Q: What does DFT-r2SCAN give for BiCdO3 in R3 (at 300 K)?
A: The median mean free path of heat carriers is 44 nm, the v_median of heat-carrying phonons is 2.0 km s⁻¹ and the median relaxation time of heat-carrying phonons is 17 ps.

Task: estimate the r2SCAN+rVV10 result for trigonal Mg2TlCs3I8 in P-3m1, #164.
Answer: V_zz at the Tl nucleus -4.46 ×10²¹ V/m², asymmetry parameter η of the Tl EFG tensor 0.00, V_zz at the Mg nucleus -1.01 ×10²¹ V/m², asymmetry parameter η of the Mg EFG tensor 0.00, magnitude of the Mg quadrupole coupling constant 4.88 MHz and highest NQR transition frequency for Mg 1.46 MHz

Experimentally, Rb (Im-3m) has a Debye temperature of 56 K (low temperature). Experimentally, Rb (bcc, Im-3m) has a longitudinal speed of sound of 1430 m/s (293 K) and a transverse speed of sound of 770 m/s.
Task: estimate the DFT-r2SCAN result for tetragonal Rb in I4/mmm, #139 (remark: metallic, and in good metals electrons carry most of the heat).
Answer: bulk-to-shear modulus ratio 2.87, longitudinal acoustic velocity 1.61 km s⁻¹, S-wave velocity V_S 0.78 km s⁻¹, Debye sound velocity v_D 0.88 km s⁻¹, Debye temperature (Θ_D) 58 K and minimum lattice thermal conductivity κ_min 0.09 W/(m·K)

Task: estimate the DFT-r2SCAN result for tetragonal MgCu2GeTe4 in I-42m, #121.
Answer: mass density 5.36 g/cm3, energy above the convex hull of competing phases 27 meV per atom and atomisation energy per atom 3.14 eV/atom

Q: What does r2SCAN with HSE06 band edges give for a F atom occupying an O lattice site in rhombohedral TlKO2 in R-3m, #166 (in the growth limit that most favours this defect) (remark: further charges may be stable)?
A: The E_f(q = +1, E_F = E_VBM) is -1.25 eV and the E_f(q = 0, E_F = E_VBM) is 0.80 eV.

Q: What does DFT-r2SCAN give for η-carbide Ni2Mo4C?
A: The 4d-projected local density of states at the Fermi level per eV per molybdenum atom is 0.80, the 3d-projected local density of states at the Fermi level per eV per nickel atom is 0.47 and the 2p-projected local density of states at the Fermi level per eV per carbon atom is 0.13.

Task: estimate the DFT-r2SCAN result for tetragonal Al3InAu4Y2 in P-4m2, #115.
Answer: unscreened free-electron (Drude) plasma energy 5.58 eV, minimum unscreened ħω_p over polarizations 5.16 eV, lowest plasmon energy 11.40 eV, plasmonic quality factor −ε_1/ε_2 at 633 nm 0.50, percentage of solar radiation absorbed by an opaque slab 38 % and daylight transmission at 10 nm thickness 38 %

Task: estimate the r2SCAN+rVV10 with HSE06 band edges result for the LaAlO3(11−20) (rhombohedral perovskite type)–Re(0001) interface.
Answer: E_c − E_F at the interface 1.49 eV

Q: What does DFT-PBEsol give for a (101)-oriented surface of tetragonal Fe5Si in P4/mmm, #123 (10.6-Å-thick slab)?
A: The electronic DOS in a window of about ±0.2 eV centered on the Fermi energy is 0.864 states/eV per atom, the degree of spin polarisation around E_F is 7.14 % and the maximum local spin moment is 2.850 μ_B.

Task: estimate the r2SCAN+rVV10 result for a (110)-oriented surface of monoclinic SnZnCu2TeSe3 in Cm, #8 (Te-terminated, with Zn beneath).
Answer: vacuum work function 5.6 eV

Q: What does DFT-r2SCAN give for monoclinic Be2Lu3Si4 in C2/m, #12?
A: The 5d-projected local density of states at the Fermi level per eV per lutetium atom is 0.44, the 4f-projected local density of states at the Fermi level per eV per lutetium atom is 0.003 and the 3p-projected local density of states at the Fermi level per eV per silicon atom is 0.089.

Task: estimate the r2SCAN+rVV10 result for triclinic C18H12BrNO3 in P1, #1.
Answer: computed energy gap 2.3 eV

Q: What does rev-vdW-DF2 give for orthorhombic ordered Ti0.5Hf0.5B in Amm2, #38?
A: The cell volume per atom is 12 A^3/atom.

Q: What does isotropic Eliashberg theory in r2SCAN give for tetragonal Ga6PdBa in P4/mmm, #123?
A: The T_c (isotropic Migdal–Eliashberg) is 0.7 K.

Task: estimate the PBE0-1/3 result for tetragonal B4NPAs2 in P-4m2, #115.
Answer: computed minimum vertical band gap 2.518 eV

Q: What does DFT-r2SCAN give for SnPbTi2O6 in I4mm (remark: doubtful: two programs disagree under PBEsol)?
A: The α_V/3 (300 K) is 7.955 ppm/°C and the heat-capacity-weighted average of the mode Grüneisen parameters at room temperature is 0.469.

Task: estimate the r2SCAN+rVV10 shifted to the HSE06 gap result for rhombohedral SrK2GeCl6 in R3, #146.
Answer: energy at which direct absorption first reaches 1 per micrometre 4.95 eV, computed absorption onset relative to the band gap 0.02 eV, energy at which direct absorption first reaches 10 per micrometre 5.02 eV, direct optical absorption coefficient α at λ = 589 nm 0.00 per μm and theoretical maximum power conversion efficiency of a 0.5 μm thick solar cell from direct absorption 0.0 %

Task: estimate the DFT-r2SCAN result for La2FeNi3As4 in P-4m2.
Answer: stiffness matrix element C11 183 GPa, stiffness matrix element C12 78.4 GPa, stiffness matrix element C13 82.2 GPa, stiffness matrix element C33 181 GPa, stiffness matrix element C44 74.0 GPa and stiffness matrix element C66 44.6 GPa

Q: What does r2SCAN+rVV10 shifted to the HSE06 gap give for Tl2TmInBr6 in R3?
A: The ordinary refractive index at 589 nm is 2.18 and the real part of the refractive index for E ∥ c at 589 nm is 2.12.

Q: What does r2SCAN+rVV10 give for tetragonal Bi2AgPtBa in P4/nmm, #129?
A: The mean interband ε″ (800–2500 nm) is 26.

Q: What does DFT-PBEsol give for Mn2RuInN in P4/mmm?
A: The formation energy is -0.2 eV/atom.

Q: What does r2SCAN+rVV10 give for hexagonal RhLaSb in P63/mmc, #194?
A: The average net Bader charge per La atom is 1.59 e, the average net Bader charge per Rh atom is -0.99 e and the average net Bader charge per Sb atom is -0.60 e.

Q: What does DFT-r2SCAN give for monoclinic FeSi2 in C2/m, #12?
A: The average net Bader charge per Fe atom is -0.60 e and the average net Bader charge per Si atom is 0.30 e.

Task: estimate the DFT-r2SCAN result for rhombohedral Rh12SrB6 in R-3m, #166.
Answer: incompressibility 223 GPa

In the lab, Pd3Fe (Pm-3m) shows a saturation moment per atom of 1.147 μB (experimental moment per unit cell).
Task: estimate the DFT-r2SCAN result for tetragonal Pd3Fe in I4/mmm, #139.
Answer: spontaneous magnetization 0.84 T and degree of spin polarisation at the Fermi energy -33 %

Task: estimate the DFT-r2SCAN result for a neutral O vacancy in Mg2Ti3O8 in P63mc (site 6c at 0.16 0.84 0.27, O-rich).
Answer: defect formation energy (no ionic relaxation) 6.34 eV and change in total magnetic moment 1.9 μ_B

Task: estimate the r2SCAN+rVV10 result for tetragonal Al3AgAs2Se2 in P-4m2, #115.
Answer: mass density 4.38 g/cm3, energy above the convex hull of competing phases 27 meV per atom and atomisation energy per atom 3.88 eV/atom

Q: What does DFT-r2SCAN give for a Cl atom occupying an O site in melt-quenched amorphous O0.6364La0.1818Si0.1818 (arithmetic mean over sites, Fermi level at E_V, with respect to molecular Cl2 and molecular O2) (remark: the same calculation in HSE06 failed its lab check; a learned potential made the glass)?
A: The defect formation energy (q = +1) is -0.28 eV, the defect formation energy (q = 0) is 3.87 eV and the defect formation energy (q = -1) is 7.22 eV.

Task: estimate the DFT-HSE06 result for the (0001) surface of Ba5Nb4O15 in P-3m1 (ending in Ba over 3 O, from the bulk band edges).
Answer: surface ionisation energy 5.9 eV

Q: What does DFT-r2SCAN give for monoclinic AuLa2Ge3 in C2/m, #12?
A: The worst-axis ρ_0λ is 34.8 ×10⁻¹⁶ Ω m².

Q: What does r2SCAN+D3(BJ) give for Sb2STe2 in P2/m (+2% uniaxial strain along [010], other dimensions held)?
A: The median optical transition energy E_med is 1.856 eV, the strain energy is 2.886 meV per atom and the stress along the uniaxial loading direction (positive for tension) is 1.540 GPa.

Q: What does r2SCAN + SOC give for CoPdCu in P4/nmm?
A: The m_orb(Co) for M ∥ c is 0.078 μ_B, the m_orb(Pd) for M ∥ c is 0.017 μ_B, the Co orbital magnetic moment (spin quantization axis along a) is 0.069 μ_B and the Pd orbital magnetic moment (spin quantization axis along a) is 0.017 μ_B.